DFT results

crystal; space group; system; theory; remark; computed band gap [eV]; lab value
delafossite AgInO2; R-3m; -1% uniaxial strain along [11-20]; DFT-PBEsol; -; 0.25; AgInO2 (R-3m): optical gap 2.1 eV (from a Tauc plot, at an unstated temperature, by diffuse reflectance, on a powder)
Tl3UCl7; P1; -; hybrid DFT (HSE06); -; 2.94; -
monoclinic Mn1 Se5 Ta1; P2₁/m; ferromagnetic order; rVV10; -; 0.00; -
Co2MnGa; P4/mmm; started as P4/mmm (form 1); PBEsol+DMFT; -; 0.00; Co2MnGa (Fm-3m): band gap 0 eV (a metal, no gap)
monoclinic Dy1 F7 Hf1; P2₁; -; hybrid DFT (HSE06); 4f levels left out; 9.20; -
cubic Ni1 O6 Sr2 U1; Fm3̄m; -; hybrid DFT (HSE06); -; 2.92; -
scheelite-type PbWO₄; -; I41/a before relaxation; hybrid DFT (HSE06); -; 4.43; band gap 3.9 eV (scheelite)
φ-AgIn2; I4/mcm; -; HSEsol; -; 0.00; band gap 0 eV (C16, a metal, no gap)